First-principles data

compound	space group	case	method	volume [Å³ per atom]	measured
Ga2AlAs3	I-4m2	under biaxial strain of -1.2% in the (001) plane	GFN1-xTB (tight binding)	23.0	-
CsRb2Ag3Bi2	R-3m	-	PET-MAD-S 1.6 (machine-learned potential)	36.3	-
La4SbTe7	P-4m2	-	r²SCAN+rVV10	31.6	-
VNiPd	Pmmn	-	r2SCAN meta-GGA	12.8	-
YSnBi	Cmcm	-	r²SCAN+rVV10	27.8	-
filled β-Mn-type Mo3Pd2N	-	-	r2SCAN meta-GGA	13.2	volume 13.20 Å³/atom (diffraction)
La3TiAl2O9	P-3m1	at 12 GPa	PET-OMat-S (machine-learned potential)	10.9	-
RuAu3	Pm-3m	-	BEEF-vdW	17.5	-
Zr2CS MAX phase	-	-	r2SCAN meta-GGA	15.5	volume 15.12 Å³/atom (diffraction)
Sc7Au2Te2	Imm2	-	r2SCAN meta-GGA	23.1	-
Mn2GaGe	P4/mmm	-	r2SCAN meta-GGA	14.8	-
Sn2AsS	R-3m	uniaxial [11-20] strain of -1.2%	r2SCAN meta-GGA	23.8	-
BaCl2	P-62m	-	MACE-MPA-0+D3(BJ) (machine-learned potential)	29.2	BaCl2 (Fm-3m): volume 32.95 Å³/atom (diffraction)
AgAl2S3I	Cm	-	HSE06 hybrid DFT	24.9	-
GeSi6C	P3m1	-	HSE06 hybrid DFT	17.8	-
Sr2GeO4	Ama2	-	r2SCAN meta-GGA	15.5	-
Pt2CuGa	P4/mmm	-	HSE12s	14.0	-
Fe2Ni5Pd5	Pmma	periodic 2/2 multilayer	PET-OMat-S (machine-learned potential)	13.0	-
Mn2IrGe	P4/mmm	-	r2SCAN meta-GGA	14.1	-
Cd5HgSe4Te2	P3m1	-	r2SCAN meta-GGA	31.0	-
Pb2VO2(SeO3)2Cl	P21	-	revTPSS	16.0	volume 15.75 Å³/atom (293 K, diffraction)
RbLi2CuSe2	I4/mmm	-	r²SCAN+rVV10	24.2	-
LiYPdSi	F-43m	-	HSE06 hybrid DFT	16.6	-
MgGa2Se2Te2	P1	-	PET-OMat-S (machine-learned potential)	29.9	-